Simulation summary

1. tetragonal BaSr2Zn (I4/mmm): r2SCAN (remark: metallic, and in good metals electrons carry most of the heat) bulk modulus divided by modulus of rigidity 1.47, speed of longitudinal sound waves 2.87 km s⁻¹, shear-wave speed cs 1.71 km s⁻¹, vm 1.90 km s⁻¹, characteristic Debye temperature Θ 159 K, minimum lattice thermal conductivity 0.28 W m-1 K-1
2. orthorhombic BaRhGa4 (Pmma): r2SCAN (remark: metallic, and in good metals electrons carry most of the heat) bulk modulus divided by modulus of rigidity 1.94, speed of longitudinal sound waves 3.81 km s⁻¹, shear-wave speed cs 2.11 km s⁻¹, vm 2.35 km s⁻¹, characteristic Debye temperature Θ 253 K, minimum lattice thermal conductivity 0.58 W m-1 K-1
3. Y2ScGaC (P4/mmm): r2SCAN (remark: metallic, and in good metals electrons carry most of the heat) bulk modulus divided by modulus of rigidity 1.20, speed of longitudinal sound waves 6.34 km s⁻¹, shear-wave speed cs 3.99 km s⁻¹, vm 4.39 km s⁻¹, characteristic Debye temperature Θ 472 K, minimum lattice thermal conductivity 1.0 W m-1 K-1
4. La2RhIrAl4 (Amm2): r2SCAN (remark: metallic, and in good metals electrons carry most of the heat) bulk modulus divided by modulus of rigidity 2.30, speed of longitudinal sound waves 4.39 km s⁻¹, shear-wave speed cs 2.30 km s⁻¹, vm 2.58 km s⁻¹, characteristic Debye temperature Θ 279 K, minimum lattice thermal conductivity 0.66 W m-1 K-1
5. tetragonal Nb4MoGe3 (I4/mcm): r2SCAN (remark: metallic, and in good metals electrons carry most of the heat) bulk modulus divided by modulus of rigidity 1.89, speed of longitudinal sound waves 6.26 km s⁻¹, shear-wave speed cs 3.48 km s⁻¹, vm 3.88 km s⁻¹, characteristic Debye temperature Θ 455 K, minimum lattice thermal conductivity 1.1 W m-1 K-1
6. triclinic AgC3N2H6S (P-1): r2SCAN+rVV10 bulk modulus divided by modulus of rigidity 2.31, speed of longitudinal sound waves 3.31 km s⁻¹, shear-wave speed cs 1.73 km s⁻¹, vm 1.94 km s⁻¹, characteristic Debye temperature Θ 263 K, minimum lattice thermal conductivity 0.78 W m-1 K-1
7. orthorhombic SrGa2Te2Se2 (Cccm): r2SCAN+rVV10 bulk modulus divided by modulus of rigidity 1.70, speed of longitudinal sound waves 3.34 km s⁻¹, shear-wave speed cs 1.92 km s⁻¹, vm 2.13 km s⁻¹, characteristic Debye temperature Θ 204 K, minimum lattice thermal conductivity 0.41 W m-1 K-1
8. HfCoZn (Cmcm): r2SCAN (remark: metallic, and in good metals electrons carry most of the heat) bulk modulus divided by modulus of rigidity 2.10, speed of longitudinal sound waves 4.83 km s⁻¹, shear-wave speed cs 2.61 km s⁻¹, vm 2.91 km s⁻¹, characteristic Debye temperature Θ 353 K, minimum lattice thermal conductivity 0.93 W m-1 K-1
9. tetragonal HfZr2Zn3 (P4/mmm): r2SCAN (remark: metallic, and in good metals electrons carry most of the heat) bulk modulus divided by modulus of rigidity 2.21, speed of longitudinal sound waves 4.72 km s⁻¹, shear-wave speed cs 2.51 km s⁻¹, vm 2.81 km s⁻¹, characteristic Debye temperature Θ 318 K, minimum lattice thermal conductivity 0.79 W m-1 K-1
10. orthorhombic MoRh4Ir (Cmmm): r2SCAN (remark: metallic, and in good metals electrons carry most of the heat) bulk modulus divided by modulus of rigidity 1.74, speed of longitudinal sound waves 6.13 km s⁻¹, shear-wave speed cs 3.49 km s⁻¹, vm 3.88 km s⁻¹, characteristic Debye temperature Θ 479 K, minimum lattice thermal conductivity 1.3 W m-1 K-1
11. tetragonal Rh4ZnAl5 (P4/mmm): r2SCAN (remark: metallic, and in good metals electrons carry most of the heat) bulk modulus divided by modulus of rigidity 2.08, speed of longitudinal sound waves 6.22 km s⁻¹, shear-wave speed cs 3.37 km s⁻¹, vm 3.76 km s⁻¹, characteristic Debye temperature Θ 470 K, minimum lattice thermal conductivity 1.3 W m-1 K-1
12. tetragonal Y2CrAuC (P4/mmm): r2SCAN (remark: metallic, and in good metals electrons carry most of the heat) bulk modulus divided by modulus of rigidity 1.64, speed of longitudinal sound waves 5.02 km s⁻¹, shear-wave speed cs 2.91 km s⁻¹, vm 3.23 km s⁻¹, characteristic Debye temperature Θ 358 K, minimum lattice thermal conductivity 0.84 W m-1 K-1
13. tetragonal Ta2Ga (I4/mcm): r2SCAN (remark: metallic, and in good metals electrons carry most of the heat) bulk modulus divided by modulus of rigidity 1.55, speed of longitudinal sound waves 5.16 km s⁻¹, shear-wave speed cs 3.04 km s⁻¹, vm 3.37 km s⁻¹, characteristic Debye temperature Θ 392 K, minimum lattice thermal conductivity 0.95 W m-1 K-1
14. tungstenite (WS2) (P6_3/mmc): r2SCAN+rVV10 bulk modulus divided by modulus of rigidity 1.40, speed of longitudinal sound waves 3.95 km s⁻¹, shear-wave speed cs 2.39 km s⁻¹, vm 2.64 km s⁻¹, characteristic Debye temperature Θ 299 K, minimum lattice thermal conductivity 0.70 W m-1 K-1; vs lab value: WS2 (2M (monoclinic, 1T' layers), C2/m): Debye temperature 213.4 K (powder, calorimetric, heat capacity)
15. tetragonal Ti4CBi2 (I4/mmm): r2SCAN (remark: metallic, and in good metals electrons carry most of the heat) bulk modulus divided by modulus of rigidity 2.10, speed of longitudinal sound waves 4.18 km s⁻¹, shear-wave speed cs 2.25 km s⁻¹, vm 2.52 km s⁻¹, characteristic Debye temperature Θ 282 K, minimum lattice thermal conductivity 0.69 W m-1 K-1
16. orthorhombic FeRuIr4 (Pmmm): r2SCAN (remark: metallic, and in good metals electrons carry most of the heat) bulk modulus divided by modulus of rigidity 1.80, speed of longitudinal sound waves 5.50 km s⁻¹, shear-wave speed cs 3.11 km s⁻¹, vm 3.45 km s⁻¹, characteristic Debye temperature Θ 429 K, minimum lattice thermal conductivity 1.1 W m-1 K-1
17. Pt5Cu4Zn (P4/mmm): r2SCAN (remark: metallic, and in good metals electrons carry most of the heat) bulk modulus divided by modulus of rigidity 3.18, speed of longitudinal sound waves 4.36 km s⁻¹, shear-wave speed cs 2.05 km s⁻¹, vm 2.31 km s⁻¹, characteristic Debye temperature Θ 288 K, minimum lattice thermal conductivity 0.83 W m-1 K-1
18. tetragonal Hf3Pt4Bi2Sb2 (I-42m): r2SCAN bulk modulus divided by modulus of rigidity 2.46, speed of longitudinal sound waves 3.83 km s⁻¹, shear-wave speed cs 1.97 km s⁻¹, vm 2.21 km s⁻¹, characteristic Debye temperature Θ 229 K, minimum lattice thermal conductivity 0.52 W m-1 K-1
19. rhombohedral CoSi64 (R-3m): r2SCAN bulk modulus divided by modulus of rigidity 1.46, speed of longitudinal sound waves 8.85 km s⁻¹, shear-wave speed cs 5.29 km s⁻¹, vm 5.85 km s⁻¹, characteristic Debye temperature Θ 643 K, minimum lattice thermal conductivity 1.5 W m-1 K-1
20. ZrTiRh (Imma): r2SCAN (remark: metallic, and in good metals electrons carry most of the heat) bulk modulus divided by modulus of rigidity 2.28, speed of longitudinal sound waves 5.78 km s⁻¹, shear-wave speed cs 3.04 km s⁻¹, vm 3.40 km s⁻¹, characteristic Debye temperature Θ 390 K, minimum lattice thermal conductivity 0.98 W m-1 K-1
21. monoclinic Y4RhGa (C2/c): r2SCAN (remark: metallic, and in good metals electrons carry most of the heat) bulk modulus divided by modulus of rigidity 2.45, speed of longitudinal sound waves 3.83 km s⁻¹, shear-wave speed cs 1.97 km s⁻¹, vm 2.21 km s⁻¹, characteristic Debye temperature Θ 221 K, minimum lattice thermal conductivity 0.49 W m-1 K-1
22. NiAuSe4 (P2/m): r2SCAN (remark: metallic, and in good metals electrons carry most of the heat) bulk modulus divided by modulus of rigidity 1.53, speed of longitudinal sound waves 3.29 km s⁻¹, shear-wave speed cs 1.95 km s⁻¹, vm 2.16 km s⁻¹, characteristic Debye temperature Θ 231 K, minimum lattice thermal conductivity 0.52 W m-1 K-1
23. Ti2Pt3Zn2 (R-3m): r2SCAN (remark: metallic, and in good metals electrons carry most of the heat) bulk modulus divided by modulus of rigidity 5.47, speed of longitudinal sound waves 4.09 km s⁻¹, shear-wave speed cs 1.57 km s⁻¹, vm 1.78 km s⁻¹, characteristic Debye temperature Θ 210 K, minimum lattice thermal conductivity 0.63 W m-1 K-1